Experiments find that C3HCl2 (P21/c, 24 atoms per cell, 173 K, diffraction) has a cell volume V of 376.3 Å³.
Experiment gives NbFeB (P-62m, 9 atoms per cell, diffraction) a cell volume V of 101 Å³.
Experiment gives MnBiS2Cl (Pnma, 20 atoms per cell, diffraction) a cell volume V of 453.7 Å³.
Experiments find that MnFeCoGe (F-43m, 16 atoms per cell, 295 K, powder XRD) has a cell volume V of 190.1 Å³.